## C18H8B2N4O4 [P-1], at 2 GPa
r2SCAN+D3(BJ) results
remark: doubtful
directionally averaged hole effective mass (harmonic mean): 0.928 m0

## Al₅As₂Sb₃ [R3m]
r2SCAN results
directionally averaged hole effective mass (harmonic mean): 0.235 m0

## chalcopyrite copper gallium disulfide [I4̄2d], -3% [110] uniaxial strain, lateral dimensions fixed
PBEsol results
directionally averaged hole effective mass (harmonic mean): 0.382 m0
uniaxial normal stress (compression negative): -4.629 GPa
experiment: unstrained CuGaS2 (I-42d): hole mass = 0.69 m_e (single crystal, Hall-effect analysis)

## PdSeICl [P-1]
SCAN+rVV10 results
directionally averaged hole effective mass (harmonic mean): 0.889 m0

## MgMoF₆ [C2/m]
r2SCAN+D3(BJ) results
remark: doubtful
directionally averaged hole effective mass (harmonic mean): 6.492 m0

## CuInGa₄S₈ [P4̄2m]
r2SCAN results
remark: doubtful
directionally averaged hole effective mass (harmonic mean): 1.547 m0

## B₂AsP [Pmc2₁]
PBEsol+D3(BJ) results
directionally averaged hole effective mass (harmonic mean): 0.326 m0

## C2N4O4S3 [C2/c]
r2SCAN+D3(BJ) results
directionally averaged hole effective mass (harmonic mean): 3.295 m0

## SrCa₃Se₈ [P2]
PBEsol results
directionally averaged hole effective mass (harmonic mean): 0.703 m0
G_Hill: 20.09 GPa
isotropic Young's modulus in the Voigt–Reuss–Hill (VRH) scheme: 52.44 GPa
ω_max(Γ) of the simulation cell: 233.3 cm^-1
energy of mixing ΔE_mix (reference states: SrSe₂ and CaSe₂, both in space group C2/c): 3.332 meV atom⁻¹
Poisson's ratio (Voigt–Reuss–Hill average): 0.305

## YGaAl2N4 [Cm]
PBEsol results
directionally averaged hole effective mass (harmonic mean): 1.726 m0
G_Hill: 56.95 GPa
isotropic Young's modulus in the Voigt–Reuss–Hill (VRH) scheme: 152.8 GPa
Poisson's ratio (Voigt–Reuss–Hill average): 0.341
aggregate compressional wave velocity VP: 7.260 km s⁻¹

## Be3Zn3S4Te2 [P3m1]
PBEsol+D3 results
directionally averaged hole effective mass (harmonic mean): 0.351 m0

## CdZn₂S₃ [I4̄m2], ε_biax = +2.25% in the (001) plane, all other strains zero
SCAN results
directionally averaged hole effective mass (harmonic mean): 0.402 m0